Simulation summary

compound, symmetry, system, method, result, measured
monoclinic SrPTe3, P21/c, N on the P site (N_P), r²SCAN+rVV10 with HSE06 band edges, (+/2+) level relative to the valence band maximum 0.17 eV; (+/2+) level's depth below the conduction band minimum 1.68 eV; (0/+) level relative to the valence band maximum 0.38 eV; (0/+) level's depth below the conduction band minimum 1.47 eV; (−/0) level relative to the valence band maximum 1.32 eV; (−/0) level's depth below the conduction band minimum 0.53 eV, -
tetragonal SnHgTl2Se4, I-42m, -, r²SCAN+rVV10, 11 component of the elastic stiffness tensor in Voigt notation 47.6 GPa; 12 component of the elastic stiffness tensor in Voigt notation 20.4 GPa; 13 component of the elastic stiffness tensor in Voigt notation 19.0 GPa; 33 component of the elastic stiffness tensor in Voigt notation 72.6 GPa; 44 component of the elastic stiffness tensor in Voigt notation 13.0 GPa; 66 component of the elastic stiffness tensor in Voigt notation 13.0 GPa, -
tetragonal CuUPO, P4/nmm, -, r²SCAN, electron effective mass in the ab plane 1.1 m0; electron effective mass along the c axis 2.7 m0, -
β-Y2NCl3, C2/m, -, PET-OMAD-S (machine-learned potential), mean atomic volume 22.1 A^3/atom, volume = 21.86 Å³/atom (diffraction)
cubic Zn2Ir, Fm-3m, -, AM05+SOC, mean atomic volume 16.5 A^3/atom, -
trigonal CrVN, P-31m, "SL with (m, n) = (2, 2)", PBEsol, C33 452.2 GPa; C44 173.5 GPa; polycrystalline Poisson's ratio ν (Hill average) 0.282; isotropic aggregate VP 8.755 km/s; transverse acoustic velocity vT in polycrystalline form 4.827 km/s; ΘD (elastic) 749.9 K, -
Fe2Pt2Ni3, Cmmm, "+1% uniaxial strain along [100], other dimensions held", EAM (force field), total energy per atom referenced to zero strain 1.086 meV atom⁻¹; uniaxial stress σ (positive in tension) 2.932 GPa, -
trigonal IrMnAsO6, P-31c, -, HSE06, calculated Eg (direct) 0.61 eV, -